Simulation summary

TiNiGa (P-62m), (11-21) surface, ending in 2 Ni over 2 Ti
functional: r²SCAN
work function Φ: 4.23 eV

Sr2AgAuBi2 (P3m1)
functional: r2SCAN+rVV10
mean Sr Bader volume: 20.4 Å³
mean Ag Bader volume: 26.9 Å³
mean Au Bader volume: 31.2 Å³
mean Bi Bader volume: 38.3 Å³

MgZn2Se3 (Cc)
functional: r2SCANh
calculated direct band gap: 2.90 eV
calculated band gap in the presence of spin-orbit coupling: 2.78 eV
calculated density: 4.55 g/cm³
ΔE vs. competing phases: 12 meV atom⁻¹

PtTe2/monolayer PtSe2
functional: r2SCAN+rVV10
work of separation without relaxation: 0.278 J/m²
interfacial separation d_int: 3.374 Å
work function Φ of the contact: 4.403 eV
VL shift on addition of the two-dimensional layer: 0.259 eV

Au3Zn8 (C2/m)
functional: PET-OMat-S (machine-learned potential)
E_f: -0.16 eV per atom

CsRbPtTe2 (Imm2)
functional: r2SCAN+rVV10
electron effective mass along a: 0.34 m₀
electron effective mass along b: 0.52 m₀
electron effective mass along the c axis: 4.4 m₀

CeAg8Se6 (R-3)
functional: r²SCAN
electric field gradient Vzz at Se: 14.0 ×10²¹ V/m²
asymmetry parameter η of the Se EFG tensor: 0.89

(010) UAu2Al surface (Pnma), outermost layer a half layer of UAl, subsurface Au
functional: r²SCAN
site-projected magnetic moment of the outermost U atoms: 2.78 Bohr magnetons

KH2Br (Pmmn)
functional: r2SCAN+rVV10
shortest H–H distance: 0.75 Å
closest H–Br contact distance: 3.12 Å
closest K–Br contact distance: 3.24 Å

VTiTaC3 (Imm2)
functional: MS2
remark: doubtful: it includes the strain energy of another functional's geometry
E_f: -0.66 eV per atom

(110) Mn2VGe surface (Fm-3m)
functional: RPBE
remark: on (110), next to Mn and V
E_ads(dissociated CO, adjacent fragments, RPBE): -3.05 eV

Heusler ScCu2In, +2% biaxial strain in the (001) plane
functional: r²SCAN
mean atomic volume: 16.4 A^3/atom
experimental value: unstrained ScCu2In (Fm-3m): volume 16.09 Å³/atom (diffraction)

La2Ag2Zn (C2/m)
functional: r²SCAN
magnetization M: 0.04 μB per atom

Zr3Rh4In (Pmma)
functional: r²SCAN
unscreened plasma frequency: 3.46 eV
rms Fermi velocity ⟨v_F²⟩^(1/2): 3.50 ×10⁵ m/s
interconnect figure of merit ρλ: 15.4 ×10⁻¹⁶ Ω m²
lowest plasma frequency ωp: 2.31 eV
largest intraband plasma frequency: 4.05 eV
product of resistivity and electron mean free path along the most favourable axis: 11.9 ×10⁻¹⁶ Ω m²

Cu(111) on rhenium diboride-structured ReB2(11−20)
functional: r2SCAN+rVV10
work of interfacial separation per unit area: 4.03 J/m²
work of adhesion (capped at twice the metal surface energy): 3.71 J/m²
Young–Dupré contact angle: 0 deg
equilibrium interface separation deq: 1.87 Å

Ti3CAsN (P-3m1)
functional: r²SCAN
closest Ti–N contact distance: 2.09 Å
closest Ti–C contact distance: 2.12 Å
closest Ti–As contact distance: 2.59 Å